Ti₄Nb₃VN₈ (No. 8), Mo_Ti (site 3 of 4), on 1 of 12 sublattice sites
functional: MS0
remark: doubtful: it includes the strain energy of another functional's geometry
substitution energy: 3.37 eV

olivine-type Mg₂SiS₄ (No. 62), P_Si
functional: r2SCAN with HSE06 band edges
zero phonon line (hole capture at charge -1): 2.29 eV
relaxation energy (hole capture at charge -1): 1.14 eV
mean phonon energy (hole capture at charge -1): 20 meV
lower bound on the Huang Rhys factor (hole capture at charge -1): 57.7
classical barrier to nonradiative capture (hole capture at charge -1): 0.29 eV
emission peak if radiative (hole capture at charge -1): 1.15 eV

K2Te3 (Pnma), at 300 K
functional: r2SCAN+rVV10
lattice thermal conductivity: 0.54 W/(m K)
isotopically pure lattice thermal conductivity: 0.54 W/(m K)
lattice thermal conductivity in 100 nm grains: 0.46 W/(m K)
lattice thermal diffusivity: 0.48 mm²/s
isochoric heat capacity: 1.11 MJ/(m³ K)
heat capacity weighted anharmonic linewidth percent of frequency: 4.9

LuAlTa2O8 (P2/m)
functional: MACE-MPA-0 (machine-learned potential)
volume: 11.7 Å³ per atom

Ag₂TiN₂ (No. 164)
functional: LDA
theoretical band gap: 0.00 eV

BaB₂O₄ (No. 161)
functional: r2SCAN
volume: 13.8 Å³ per atom
measured: volume = 13.84 Å³/atom (123 K, diffraction)

K₃Li₂CuF₈ (No. 164)
functional: r2SCAN shifted to the HSE06 gap
refractive index at 589 nm (across c): 1.69
refractive index at 589 nm (along c): 1.80

Zr6CO2N3 (C2/m)
functional: r2SCAN
shear modulus: 125 GPa
Young's modulus: 317 GPa
Poisson ratio: 0.27
density: 7.14 g/cm³
hydrostatic bulk modulus: 230 GPa
universal anisotropy index: 0.52

Zr₂MnIr₃ (No. 166)
functional: r2SCAN
volume: 16.5 Å³ per atom

CsKPbCl6 (P312)
functional: r2SCAN with spin–orbit coupling
valence spin splitting: 16 meV
conduction spin splitting: 0.00 meV

K2AcUSe4 (P2/m)
functional: r2SCAN+rVV10
volume: 32.2 Å³ per atom

Rb₂Al₂As₂O₇ (No. 164)
functional: HSE06
theoretical least direct gap: 5.70 eV
theoretical band gap with spin-orbit coupling: 5.66 eV

Ti5Ta (P-62m)
functional: PBEsol
lattice constant a: 5.017 Å
lattice constant c: 4.662 Å
density: 6.868 g/cm³
mean distance to the nearest neighbour: 2.867 Å

Cu₂AuGe (No. 62)
functional: r2SCAN
colour CIELAB (L*): 84
colour CIELAB (a*): 1
colour CIELAB (b*): 4
colour CIELAB (C*): 4

IrRh (No. 187)
functional: HISS
lowest optical phonon at the zone centre (negative if imaginary): 139.5 cm⁻¹

Cs₃NbCl₈ (No. 186)
functional: r2SCAN+rVV10
shear modulus: 5.6 GPa
Young's modulus: 14.8 GPa
Poisson ratio: 0.33
density: 3.32 g/cm³
hydrostatic bulk modulus: 14.2 GPa
universal anisotropy index: 0.29

SnSe₂ (No. 122), calculated at 600 K
functional: r2SCAN+rVV10
lattice thermal conductivity within one 100 nm grain (a): 0.47 W/(m K)
lattice thermal conductivity within one 100 nm grain (b): 0.47 W/(m K)
lattice thermal conductivity within one 100 nm grain (c): 0.79 W/(m K)

GeV₄Se₈ (No. 119)
functional: r2SCAN
net magnetic moment: 0.59 μB per atom

CaMg₅As₄ (No. 164)
functional: r2SCAN
hole mass (in the ab plane): 1.2 m_e
hole mass (along c): 0.15 m_e

Ga₂SiO₅ (No. 63)
functional: r2SCAN
volume: 10.0 Å³ per atom

Mn₂CrTiTe₆ (No. 146)
functional: r2SCAN+rVV10
electrons per atom (filled shells, Te 5s): 1.8
band centre from the Fermi level (filled shells, Te 5s): -11.36 eV
electrons per atom (filled shells, Te 5p): 4.6
band centre from the Fermi level (filled shells, Te 5p): -2.96 eV

TaO(AsO4) (C2/c)
functional: r2SCAN, harmonic
lowest optical phonon at Γ (negative if imaginary) by r2SCAN: -41 cm⁻¹
highest phonon at Γ without the LO shift by r2SCAN: 1022 cm⁻¹
lowest phonon among the waves that double the cell (negative if imaginary) by r2SCAN: -29 cm⁻¹
most imaginary phonon (negative, or 0 if there is none) by r2SCAN: -41 cm⁻¹
top of the phonon spectrum by r2SCAN: 1027 cm⁻¹

Ni₂RhSn₄ (No. 166), 119Sn Mössbauer effect
functional: r2SCAN
mean isomer shift against CaSnO3 or SnO2: 1.90 mm/s

Sc₂Ir₆P (No. 225)
functional: r2SCAN
volume: 15.5 Å³ per atom